Calculated properties

When Ag<sub>3</sub>Sn<sub>4</sub> (C2/m, #12) is calculated with r²SCAN, the wavelength (dip in reflectance) is 720 nm and the reflectance (dip in reflectance) is 78 %.

We ran r²SCAN on Li<sub>2</sub>Tl<sub>3</sub>NpS<sub>6</sub> (C2/m, #12) and found that its electron mass (along [101]) is 22 m_e and its electron mass (along b) is 44 m_e.

When VIr<sub>2</sub>Zn<sub>2</sub> (Cmmm, #65) is calculated with r2SCAN+SOC, the orbital moments (spins along b, V) is 0.051 μB and the orbital moments (spins along a, V) is 0.021 μB.

When YIrZn (Cmcm, #63) is calculated with r²SCAN, the elastic constant (C11) is 200 GPa, the elastic constant (C12) is 103 GPa, the elastic constant (C13) is 110 GPa, the elastic constant (C22) is 184 GPa, the elastic constant (C23) is 85.1 GPa and the elastic constant (C33) is 166 GPa.

We ran r²SCAN on Zr<sub>3</sub>Co<sub>8</sub>Zn (R3m, #160) and found that its density is 8.33 g/cm³.

When InAlGe<sub>2</sub>O<sub>7</sub> (C2/m, #12) is calculated with WC, the calculated smallest direct gap is 2.662 eV.

We ran AM05 on Ba3S2Te (P-3m1) and found that its mean electron mass is 0.42 electron masses.

When La<sub>5</sub>Te<sub>7</sub> (C2/m, #12) is calculated with r2SCAN+rVV10 (remark: metallic, and in good metals electrons carry most of the heat), the bulk over shear modulus is 2.38, the longitudinal sound speed is 3.53 km/s, the transverse sound speed is 1.83 km/s, the mean sound speed is 2.05 km/s, the Debye temperature is 184 K and the minimum lattice thermal conductivity is 0.36 W/(m K).

When Mo<sub>4</sub>ReSi<sub>3</sub>(321) surface (I4/mcm, #140) is calculated with r²SCAN, the surface energy is 2.47 J/m².

We ran r²SCAN on RbBa<sub>2</sub>ReN<sub>4</sub> (P2<sub>1</sub>, #4) and found that its electrons per atom (filled shells, Rb 4p) is 6.0, its band centre from the valence band top (filled shells, Rb 4p) is -10.78 eV, its electrons per atom (filled shells, Ba 5p) is 6.0, its band centre from the valence band top (filled shells, Ba 5p) is -11.84 eV, its electrons per atom (filled shells, Re 5d) is 4.5 and its band centre from the valence band top (filled shells, Re 5d) is -3.64 eV.

We ran r2SCAN+U on Ca<sub>2</sub>MnNbO<sub>6</sub> (P2<sub>1</sub>/m, #11) and found that its Neel temperature is 37 K, its mean field temperature is 69 K, its Curie Weiss temperature is 44 K, its magnon bandwidth is 15 meV, its fastest magnon speed is 2.2 km/s and its slowest magnon speed is 0.57 km/s.

We ran r2SCAN+rVV10 on Al<sub>3</sub>AsTe<sub>3</sub> (Cm, #8) (at a temperature of 600 K) and found that its frequency below which heat is carried in 100 nm grains (50%) is 59 cm-1 and its frequency below which heat is carried in 100 nm grains (90%) is 105 cm-1.

When LuCoC<sub>2</sub> (Amm2, #38) is calculated with vdW-DF-cx, the longitudinal speed of sound is 5.88 km/s, the transverse speed of sound is 3.35 km/s and the Debye temperature is 492 K. In the lab, it shows a Debye temperature of 444 K (orthorhombic CeNiC2-type, calorimetric, low temperature specific heat).

When In<sub>2</sub>AlAsP<sub>2</sub> (R-3m, #166) is calculated with r2SCAN+rVV10, the net moment is 0.00 μB per atom.

We ran r²SCAN on Ba2TaNb4O9 (P4/mmm) and found that its mean ε2 of the transitions between bands from 800 to 2500 nm is 7.5, its mean absorption of a small sphere in water from 700 to 1350 nm is 8.3 μm² per μm³ and its mean absorption of a small sphere in water from 400 to 700 nm is 18.9 μm² per μm³.

When HfFeAl2 (P21/m) is calculated with r²SCAN, the largest spin moment within a sphere is 2.14 μB.

When interstitial O in La3AgO6 (P2/m) is calculated with r2SCAN with HSE06 band edges, the zero phonon line (electron capture at charge +1) is 1.42 eV, the relaxation energy (electron capture at charge +1) is 1.03 eV, the mean phonon energy (electron capture at charge +1) is 45 meV, the lower bound on the Huang Rhys factor (electron capture at charge +1) is 22.7 and the classical barrier to nonradiative capture (electron capture at charge +1) is 0.04 eV.

When Ba<sub>3</sub>W<sub>2</sub>O<sub>9</sub>(11-20) surface (R-3c, #167) (Ba<sub>3</sub>O<sub>2</sub>-terminated, with O beneath, from the bulk band edges) is calculated with HSE06, the surface ionization energy is 5.26 eV.

When RbAg(SO4)2 (P-1) is calculated with r²SCAN, the calculated least direct gap is 1.30 eV.

When an oxygen vacancy defect (VO) in CuAsO<sub>4</sub> (C2/m, #12) (Wyckoff 4i, at 0.15 0 0.59 in direct coordinates) is calculated with r2SCAN+rVV10 with HSE06 band edges (remark: further charges may be stable), the unpaired electrons (charge +2) is 0.00 and the unpaired electrons (charge +1) is 1.

When RaSrAs<sub>6</sub> (Cm, #8) is calculated with r2SCAN+rVV10, the states at Fermi level with spin-orbit coupling is 0.06 per eV per atom.

We ran r²SCAN on KAgO<sub>2</sub> (C2/c, #15) and found that its volume is 19.7 Å³ per atom.

When the (111) surface of Cs2TiS3 (Cmcm) is calculated with r2SCAN+rVV10, the surface ionization energy is 4.59 eV.

When K<sub>2</sub>Pd(IO<sub>3</sub>)<sub>6</sub> (R-3, #148) is calculated with r²SCAN, the energy above hull is 0.0 meV/atom, the cohesive energy is 2.96 eV/atom, the density is 4.93 g/cm³ and the formation energy with spin-orbit coupling is -0.564 eV/atom.